{"formula": "Pb3CdSe4", "sg": "C2/m", "case": "-2.25% biaxial strain in the (010) plane", "xc": "PBEsol", "min. optical phonon freq. at Γ (imag. as negative) [cm⁻¹]": 47.84}
{"formula": "monoclinic TeSe2", "sg": "C2", "xc": "GW (G0W0 from r2SCAN)", "computed largest gap near EF [eV]": 1.192, "computed E_LUMO − E_HOMO [eV]": 1.192}
{"formula": "tetragonal La2MgBi", "sg": "P4/mmm", "xc": "r2SCAN+rVV10", "density of states at the Fermi level with spin-orbit coupling [per eV per atom]": 0.22}
{"formula": "Y2Fe2Pd", "sg": "I4/mmm", "case": "double counting: fixed, bands: r2scan, kelvin: 600", "xc": "r2SCAN+DMFT at 600 K with a fixed double counting", "magnetic-ion character at the poorer band edge in DMFT, set to 0 if gapless or if a wide band determines the gap [%]": 0.00}
{"formula": "triclinic NaCuZr2F11", "sg": "P-1", "xc": "r²SCAN", "energy above the hull (EAH) [meV atom⁻¹]": 13, "atomization energy per atom [eV/atom]": 5.21, "calculated density [g cm⁻³]": 3.78}
{"formula": "cubic magnesium sulphide", "sg": "F-43m", "case": "interstitial Li (Li_i)", "xc": "r2SCAN with HSE06 band edges", "charge-state transition level (+/0) referenced to the VBM [eV]": 4.43, "donor ionization energy (+/0) [eV]": 0.10}
{"formula": "cubic magnesium scandium sulfide", "sg": "Fd-3m", "xc": "r²SCAN", "calculated density [g cm⁻³]": 2.66, "decomposition energy ΔEd (compound minus competing phases) [meV atom⁻¹]": -14, "atomization energy per atom [eV/atom]": 5.15}
{"formula": "tetragonal BaSr3Cl4Br4", "sg": "I4mm", "xc": "r²SCAN", "remark": "doubtful", "average electron effective mass [m_e]": 0.43}
{"formula": "kagome-staircase nickel orthovanadate", "case": "Ti at the vanadium position (Ti_V), 1 in 4", "xc": "vdW-DF2", "total spin moment ms of the cell [μB]": 11, "largest single-site spin moment (m_max) [μB]": 1.495}
{"formula": "monoclinic NaUI4", "sg": "C2/m", "xc": "r2SCAN+rVV10", "electron effective mass along b [m_e]": 0.44, "effective mass mn* for electrons 7° away from the a axis [m_e]": 1.1, "effective mass of electrons at an angle of 7° to the normal of the ab plane [m_e]": 11}
{"formula": "Ta2Nb2WRe3", "sg": "Pn-3m", "xc": "r²SCAN", "atomic volume [Å³ per atom]": 16.4}
{"formula": "ZnAl2Se4", "sg": "Fd-3m", "case": "(110) surface, ending in half a plane of Se over half a plane of Al, half a plane of Se and ZnAlSe2, from the bulk band edges", "xc": "r²SCAN", "surface electron affinity χ [eV]": 4.45}
{"formula": "K2MgCdBi2", "sg": "P-4m2", "xc": "vdW-DF-C09", "atomic volume [Å³ per atom]": 32.2}
{"formula": "monoclinic CsCd2ScBr8", "sg": "C2/m", "xc": "r2SCAN+rVV10", "energy above the hull (EAH) [meV atom⁻¹]": 87, "atomization energy per atom [eV/atom]": 3.09, "calculated density [g cm⁻³]": 4.28}
{"formula": "vacancy-ordered double perovskite Cs2SnCl6", "sg": "Fm-3m", "experimental value": "volume 30.78 Å³/atom (diffraction)", "xc": "r2SCAN+rVV10", "atomic volume [Å³ per atom]": 30.2}
{"formula": "monoclinic Mo2InGaO6", "sg": "Pm", "xc": "rVV10", "magnetization M [μB per atom]": 0.40}
{"formula": "tetragonal Ta3VCr2Co2", "sg": "I4mm", "xc": "PBEsol", "N(E) within ~0.4 eV of EF [states/eV per atom]": 0.980, "G_VRH [GPa]": 68.67, "isotropic Young's modulus in the Voigt–Reuss–Hill (VRH) scheme [GPa]": 188.1, "enthalpy of mixing ΔH_mix from the P4/mmm end members Ta2CrCo and V2CrCo [meV atom⁻¹]": 25.11, "Poisson's ratio (Hill)": 0.370, "longitudinal acoustic velocity (polycrystalline average) [km/s]": 5.144}
{"formula": "C3H12NNaO8P2", "sg": "P-1", "xc": "HSE06", "computed min. direct gap [eV]": 6.77, "computed band-gap energy (incl. SOC) [eV]": 6.67}
{"formula": "HfPtGa", "sg": "P-62c", "xc": "r²SCAN", "number of electrons in occupied 5d states per Hf atom": 2.9, "centre of gravity of the occupied Hf 5d states with respect to the Fermi energy [eV]": -3.00, "number of electrons in occupied 5d states per Pt atom": 8.8, "centre of gravity of the occupied Pt 5d states with respect to the Fermi energy [eV]": -4.33, "number of electrons in occupied 4s states per Ga atom": 1.1, "centre of gravity of the occupied Ga 4s states with respect to the Fermi energy [eV]": -7.25}
{"formula": "V2CSn MAX phase", "xc": "PET-MAD-S 1.6 (machine-learned potential)", "ΔEf [eV/atom]": -0.43}
{"formula": "triclinic ScSe2", "sg": "P-1", "xc": "r2SCAN+rVV10", "effective mass mn* for electrons 17° away from [11−1] [m_e]": 0.23, "effective mass mn* for electrons 13° away from [101] [m_e]": 0.78, "effective mass mn* for electrons 26° away from [1−10] [m_e]": 4.5}
{"formula": "tetragonal K2Cu2TiS4", "sg": "P42/mcm", "xc": "r²SCAN", "electron DOS effective mass [m_e]": 1.1, "NC (300 K) [cm⁻³]": 3e+19, "energy distance from the lowest conduction band to the next [eV]": 0.03, "hole effective mass mp* [m_e]": 1.7, "DOS effective mass m*_DOS (holes) [m_e]": 2.2, "valence-band effective DOS at 300 K [cm⁻³]": 8e+19}
{"formula": "rhombohedral Sc3Mg8", "sg": "R-3m", "xc": "r²SCAN", "number of electrons in occupied 3d states per Sc atom": 2.3, "centre of gravity of the occupied Sc 3d states with respect to the Fermi energy [eV]": -1.06}
{"formula": "triclinic C18H30Ag6N4O18S2", "sg": "P-1", "xc": "r2SCAN+rVV10", "elastic constant C11 [GPa]": 106, "elastic constant C12 [GPa]": 13.8, "elastic constant C13 [GPa]": 13.5, "elastic constant C22 [GPa]": 29.6, "elastic constant C23 [GPa]": 17.7, "elastic constant C33 [GPa]": 29.1}